Computed values

According to PET-MAD-S 1.6 (machine-learned potential), GaCsPH (P3m1) has a volume of 22.9 Å3/atom.

According to r²SCAN+rVV10, ZrRb$_{2}$IBr$_{5}$ (I4mm) has a volume of 34.8 Å3/atom.

According to r2SCAN meta-GGA, Sc3VRu4 (R-3m) has a volume of 15.4 Å3/atom.

At the r2SCAN meta-GGA level, Ca2BN (P21/c) shows a volume of 18.9 Å3/atom.

At the GGA-PBEsol level, AlIn$_{4}$AsSb$_{4}$ (R3m) shows a volume of 32.2 Å3/atom.

According to r²SCAN+rVV10, FeNaSe$_{2}$ (C2/c) has a volume of 23.9 Å3/atom.

At the r²SCAN+U level, Na$_{6}$Fe$_{3}$P$_{4}$O$_{16}$ (P$\bar{1}$) shows a volume of 11.3 Å3/atom.

According to r²SCAN+rVV10, AuGe$_{3}$Te$_{4}$ (Imm2) has a volume of 25.2 Å3/atom.

At the GGA-PBEsol level, silver dicyanamide (AgC$_{2}$N$_{3}$) (Pnma) (+3% (001) biaxial strain) shows a volume of 15.5 Å3/atom. As measured, unstrained AgC2N3 (Pnma) has a volume of 14.53 Å³/atom (diffraction).

According to r2SCAN meta-GGA, FeTaB$_{4}$ (P6/mmm) has a volume of 8.6 Å3/atom.

At the r2SCAN meta-GGA level, ZnPt$_{2}$Mn (I4/mmm) shows a volume of 14.4 Å3/atom.

At the GGA-PBEsol level, antiperovskite Ba3SnO (Pm-3m) shows a volume of 31.3 Å3/atom. Measurements on it find a volume of 32.34 Å³/atom (diffraction).